Q: What does r2SCAN meta-GGA give for Ti₆CS₂ in C2/m, No. 12?
A: The E_hull is 10 meV atom⁻¹, the E_coh per atom is 5.68 eV per atom, the DOS at the Fermi level is 0.62 per eV per atom, the Sommerfeld constant without mass enhancement is 13.23 mJ/(mol K²) and the mass density is 4.86 g/cm^3.

Task: estimate the PBEsol+DMFT result for PbCu₂RhSc₄ in R3̄m, No. 166 (using the Sc₄RhCu₂Ga cell parameters).
Answer: Sommerfeld coefficient γ 16.184 mJ/(mol K²)

Task: estimate the r2SCAN meta-GGA result for ZrHfMg₁₄ in Pm, No. 6.
Answer: E_hull 40 meV atom⁻¹, E_coh per atom 2.21 eV per atom, DOS at the Fermi level 0.49 per eV per atom, Sommerfeld constant without mass enhancement 18.4 mJ/(mol K²), mass density 2.83 g/cm^3 and formation energy E_f calculated with spin–orbit coupling (SOC) 0.037 eV per atom

Q: What does r2SCAN meta-GGA give for AlCaLiF₆ (LiCAF)?
A: The CV at 50 K is 23.4 J/(mol K), the CV at 100 K is 71.1 J/(mol K), the CV at 200 K is 144.0 J/(mol K), the CV at 298 K is 178.2 J/(mol K), the CV at 600 K is 210.6 J/(mol K) and the CV at 1000 K is 219.6 J/(mol K).
When AlCaLiF6 (P-31c) is measured, the heat capacity is 176 J/(mol K) (single crystal, Cr-doped).

Q: What does r2SCAN meta-GGA give for Bi₃TlF₁₀ in Fm3̄m, No. 225?
A: The entropy of lattice vibrations at 50 K is 66 J/(mol K), the entropy of lattice vibrations at 100 K is 174 J/(mol K), the entropy of lattice vibrations at 200 K is 350 J/(mol K), the entropy of lattice vibrations at 298 K is 473 J/(mol K), the entropy of lattice vibrations at 600 K is 707 J/(mol K) and the entropy of lattice vibrations at 1000 K is 883 J/(mol K).

Q: What does r2SCAN meta-GGA give for In₉Rh₄Sc₁₁ in Cmmm, No. 65?
A: The E_hull is 0.0 meV atom⁻¹, the E_coh per atom is 4.41 eV per atom, the DOS at the Fermi level is 0.44 per eV per atom, the Sommerfeld constant without mass enhancement is 25.0 mJ/(mol K²) and the mass density is 6.50 g/cm^3.

Task: estimate the r2SCAN meta-GGA result for CaAl2P2 in P63/mmc.
Answer: entropy of lattice vibrations at 50 K 5.5 J/(mol K), entropy of lattice vibrations at 100 K 27.5 J/(mol K), entropy of lattice vibrations at 200 K 78.5 J/(mol K), entropy of lattice vibrations at 298 K 119.0 J/(mol K), entropy of lattice vibrations at 600 K 200.0 J/(mol K) and entropy of lattice vibrations at 1000 K 262.0 J/(mol K)

Q: What does r2SCAN meta-GGA give for Nd₂SiO₅ in P2₁/c, No. 14?
A: The entropy of lattice vibrations at 50 K is 11.2 J/(mol K), the entropy of lattice vibrations at 100 K is 40.8 J/(mol K), the entropy of lattice vibrations at 200 K is 104.0 J/(mol K), the entropy of lattice vibrations at 298 K is 157.6 J/(mol K), the entropy of lattice vibrations at 600 K is 273.6 J/(mol K) and the entropy of lattice vibrations at 1000 K is 368.8 J/(mol K).

Q: What does DFT (PBEsol) give for chalcopyrite MgSiAs₂ in I4̄2d, No. 122?
A: The lowest ω_opt(Γ) (< 0 if imaginary) is 71.01 1/cm, the αV/3 (300 K) is 2.894 ppm/°C, the average Grüneisen parameter at 300 K is 0.338, the Cp(300 K) is 89.12 J/(mol K) and the entropy at 298.15 K is 118.96 J/(mol K).

Task: estimate the r2SCAN meta-GGA result for SrC₂-II.
Answer: lowest ω_opt(Γ) (< 0 if imaginary) 65.17 1/cm, αV/3 (300 K) 14.83 ppm/°C, average Grüneisen parameter at 300 K 1.185, Cp(300 K) 62.55 J/(mol K) and entropy at 298.15 K 82.92 J/(mol K)

Task: estimate the PBEsol+DMFT result for Ru₃Te₂ in R32, No. 155.
Answer: Sommerfeld coefficient γ 26.375 mJ/(mol K²)

Q: What does r2SCAN meta-GGA give for AuMn₂Zr₆ in Immm, No. 71?
A: The E_hull is 118 meV atom⁻¹, the E_coh per atom is 5.00 eV per atom, the DOS at the Fermi level is 0.90 per eV per atom, the Sommerfeld constant without mass enhancement is 19.17 mJ/(mol K²), the mass density is 7.67 g/cm^3 and the formation energy E_f calculated with spin–orbit coupling (SOC) is -0.118 eV per atom.

Q: What does r2SCAN+rVV10 give for SiO₂-B₂O₃-Al₂O₃ glass (molar ratio 52.9:25.7:21.3) (remark: a learned potential made the glass)?
A: The vibrational entropy at 300 K is 1.66 k_B per atom and the zero-point vibrational energy (ZPVE) is 109 meV atom⁻¹.

Q: What does r2SCAN meta-GGA give for LaZnSn2 in P4/nmm?
A: The E_hull is 35 meV atom⁻¹, the E_coh per atom is 3.53 eV per atom, the DOS at the Fermi level is 0.42 per eV per atom, the Sommerfeld constant without mass enhancement is 3.92 mJ/(mol K²), the mass density is 7.05 g/cm^3 and the formation energy E_f calculated with spin–orbit coupling (SOC) is -0.554 eV per atom.

Q: What does r2SCAN+rVV10 give for KAg7Br12 in Im-3?
A: The E_hull is 16 meV atom⁻¹, the E_coh per atom is 2.56 eV per atom, the DOS at the Fermi level is 0.81 per eV per atom, the Sommerfeld constant without mass enhancement is 38.4 mJ/(mol K²) and the mass density is 5.46 g/cm^3.

Q: What does r2SCAN meta-GGA give for MnMoLa₂Si₂C in Cm, No. 8?
A: The E_hull is 27 meV atom⁻¹, the E_coh per atom is 5.35 eV per atom, the DOS at the Fermi level is 0.52 per eV per atom, the Sommerfeld constant without mass enhancement is 8.61 mJ/(mol K²) and the mass density is 5.97 g/cm^3.

Task: estimate the r2SCAN+rVV10 result for BiRhLa₃ in Cmcm, No. 63.
Answer: E_hull 65 meV atom⁻¹, E_coh per atom 5.05 eV per atom, DOS at the Fermi level 0.88 per eV per atom, Sommerfeld constant without mass enhancement 10.35 mJ/(mol K²), mass density 7.82 g/cm^3 and formation energy E_f calculated with spin–orbit coupling (SOC) -0.828 eV per atom

Task: estimate the r2SCAN meta-GGA result for Pd₁₂Sr₂Sb₇ in P3̄, No. 147.
Answer: E_hull 8 meV atom⁻¹, E_coh per atom 3.99 eV per atom, DOS at the Fermi level 0.48 per eV per atom, Sommerfeld constant without mass enhancement 23.5 mJ/(mol K²), mass density 9.09 g/cm^3 and formation energy E_f calculated with spin–orbit coupling (SOC) -0.617 eV per atom

Q: What does r2SCAN meta-GGA give for CrCoNi2 in Pmmn?
A: The E_hull is 96 meV atom⁻¹, the E_coh per atom is 4.30 eV per atom, the DOS at the Fermi level is 0.90 per eV per atom, the Sommerfeld constant without mass enhancement is 8.48 mJ/(mol K²) and the mass density is 8.63 g/cm^3.

Q: What does r2SCAN+U give for LaCuFeO4(O2) in P1?
A: The entropy of lattice vibrations at 50 K is 19.8 J/(mol K), the entropy of lattice vibrations at 100 K is 61.2 J/(mol K), the entropy of lattice vibrations at 200 K is 141.3 J/(mol K), the entropy of lattice vibrations at 298 K is 206.1 J/(mol K), the entropy of lattice vibrations at 600 K is 342.0 J/(mol K) and the entropy of lattice vibrations at 1000 K is 450.9 J/(mol K).

Q: What does r2SCAN meta-GGA give for monazite-type YPO₄?
A: The entropy of lattice vibrations at 50 K is 4.8 J/(mol K), the entropy of lattice vibrations at 100 K is 22.2 J/(mol K), the entropy of lattice vibrations at 200 K is 62.4 J/(mol K), the entropy of lattice vibrations at 298 K is 97.8 J/(mol K), the entropy of lattice vibrations at 600 K is 178.2 J/(mol K) and the entropy of lattice vibrations at 1000 K is 247.8 J/(mol K).
Experimentally, YPO4 (I41/amd) has a standard entropy of 93.84 J/(mol K) (298.15 K, experimental value quoted from Gavrichev et al. 2010).

Q: What does r2SCAN+rVV10 give for amorphous Al41Si32Ba27 oxynitride with 19% N (remark: a learned potential made the glass)?
A: The vibrational entropy at 300 K is 2.13 k_B per atom and the zero-point vibrational energy (ZPVE) is 85.9 meV atom⁻¹.

Q: What does r2SCAN meta-GGA give for ThRh2Cd in P4/mmm?
A: The E_hull is 0.0 meV atom⁻¹, the E_coh per atom is 5.18 eV per atom, the DOS at the Fermi level is 0.23 per eV per atom, the Sommerfeld constant without mass enhancement is 2.12 mJ/(mol K²), the mass density is 12.04 g/cm^3 and the formation energy E_f calculated with spin–orbit coupling (SOC) is -0.729 eV per atom.

Q: What does r2SCAN meta-GGA give for Mg₄Ba₃Ge₄ in Immm, No. 71?
A: The E_hull is 57 meV atom⁻¹, the E_coh per atom is 3.14 eV per atom, the DOS at the Fermi level is 0.07 per eV per atom, the Sommerfeld constant without mass enhancement is 1.9 mJ/(mol K²) and the mass density is 4.55 g/cm^3.